| crystal | space group | system | method | remark | result | experiment |
|---|---|---|---|---|---|---|
| Rh(111) coating on Bi2O3(−101) (bismite structure) | - | - | r2SCAN+rVV10 | - | interface distance d_int 2.15 Å | - |
| Mg2CdZnSe4 | I-42m | - | HSE06 hybrid DFT | - | lowest optical-branch frequency at the BZ center (negative for an imaginary mode) 65.31 cm-1 | - |
| Y4PSe2S | P2/m | Cl substituting for S, 1 in 4 | DFT-LDA | doubtful: it includes the strain energy of another functional's geometry | energy of substitution 1.53 eV | - |
| PdSb3Se6 | P21/m | - | HSE06 hybrid DFT | - | calculated energy gap 0.00 eV | - |
| Ba2TaN3 | C2/c | - | r2SCAN meta-GGA | - | mean Bader basin volume V_Bader of Ba 26.1 Å^3; mean Bader basin volume V_Bader of Ta 12.3 Å^3; mean Bader basin volume V_Bader of N 19.0 Å^3 | - |
| MgAu4 | I4/m | - | r2SCAN meta-GGA | - | d_NN(Au–Au) 2.88 Å; Mg–Au nearest-neighbor distance 2.90 Å | - |
| TiCoPtIn | F-43m | - | r2SCAN meta-GGA | - | mean Bader basin volume V_Bader of Ti 10.0 Å^3; mean Bader basin volume V_Bader of Co 14.1 Å^3; mean Bader basin volume V_Bader of Pt 22.6 Å^3; mean Bader basin volume V_Bader of In 15.6 Å^3 | - |
| CsVS2O8 | C2/m | - | DFT (PBEsol) | - | ΔH_f -1.84 eV atom⁻¹ | - |
| Ni3Sn | Pm-3m | on the lattice of Ni3Fe | r2SCAN meta-GGA | - | calculated energy gap 0.00 eV | unstrained Ni3Sn (P63/mmc): band gap = 0 eV (a metal, no gap) |
| SrTiO3 | P4mm | (110) surface, ending in half a plane of O over SrTiO, from the bulk band edges | HSE06 hybrid DFT | - | valence band maximum below the vacuum level 7.04 eV | SrTiO3 (cubic perovskite, Pm-3m): surface ionisation energy = 7.5 eV ((001) face, photoelectron spectroscopy) |
| Cu(NO3)2·6H2O | P-1 | - | r2SCAN+rVV10 | - | second-order elastic constant C24 -0.1 GPa; second-order elastic constant C25 1.2 GPa; second-order elastic constant C26 5.9 GPa; second-order elastic constant C34 -1.2 GPa; second-order elastic constant C35 0.4 GPa; second-order elastic constant C36 1.4 GPa | - |
| Zr2AgAl2 | P4/mbm | - | r2SCAN meta-GGA | - | V_zz(Al) -1.80 ×10²¹ V/m²; Al-site field-gradient asymmetry parameter 0.33; Al quadrupolar coupling magnitude 6.38 MHz; highest-frequency Al NQR line 1.87 MHz | - |
| Sc5TiIr6 | Immm | - | r2SCAN meta-GGA | - | Fermi-level density of states g(E_F) in the presence of SOC 0.61 per eV per atom; binding energy per atom relative to free atoms (SOC included) 6.31 eV atom⁻¹ | - |
| Rb3NiF7 | P4/mbm | S incorporated on the F sublattice (S_F) (6-fold site), 1 in 28 | r2SCAN+rVV10 | - | calculated widest DOS gap near the Fermi level E_F 0.454 eV; calculated E_LUMO − E_HOMO 0.000 eV | - |
| Rh3PdSn2 | Pmc21 | - | r2SCAN meta-GGA | - | Fermi-level density of states g(E_F) in the presence of SOC 0.50 per eV per atom | - |
| In2AuCoSb2 | - | (11-20) film, about 9 Å thick (on the ordered crystal's own axes) | rev-vdW-DF2 | - | DOS within ~0.2 eV of E_F 0.584 states/eV per atom | - |
| Pb3O(OH)2I2 | C2/m | - | r2SCAN meta-GGA | - | valence-band separation E_v1 − E_v2 0.02 eV | - |
| GeS2 | P42/nmc | - | r2SCAN+rVV10 | - | convex hull distance ΔE_hull 26 meV/atom; cohesive energy of the solid 3.78 eV atom⁻¹; D_calc 3.42 g cm⁻³ | GeS2 (orthorhombic, Fdd2): density = 3.01 g/cm³ (298 K); GeS2 (phase not stated): cohesive energy = 3.63 eV per atom (heats of formation) |
| CsIF6 | R-3 | +2% biaxial strain in the (10-10) plane | PET-MAD-S 1.6 (machine-learned potential) | - | atomic volume 19.4 Å³ per atom | - |
| Mn3FeO8 | P63mc | - | r2SCAN+U | - | bulk modulus B 138 GPa | - |
| Ba2Bi2Si4O13 | C2/c | - | r2SCAN meta-GGA | - | second-order elastic constant C11 114 GPa; second-order elastic constant C12 21.6 GPa; second-order elastic constant C13 43.9 GPa; second-order elastic constant C22 117 GPa; second-order elastic constant C23 66.3 GPa; second-order elastic constant C33 135 GPa | - |
| Cs3Ca2I2Cl5 | I4/mmm | - | r2SCAN+rVV10 | - | ΔH_f -2.44 eV atom⁻¹ | - |
| 8H hexagonal perovskite Ba2CrTaO6 | - | - | r2SCAN+U | - | first moment of the normalized barium partial phonon density of states 111 cm-1; first moment of the normalized chromium partial phonon density of states 314 cm-1; first moment of the normalized tantalum partial phonon density of states 185 cm-1; first moment of the normalized oxygen partial phonon density of states 416 cm-1 | - |
| Y3Mg2Ga | P-3m1 | - | r2SCAN meta-GGA | - | imaginary part of the interband dielectric function at 0.5 eV 22; imaginary part of the interband dielectric function at 0.75 eV 15; imaginary part of the interband dielectric function at 1 eV 17; imaginary part of the interband dielectric function at 1.25 eV 23; imaginary part of the interband dielectric function at 1.5 eV 25; imaginary part of the interband dielectric function at 2 eV 20 | - |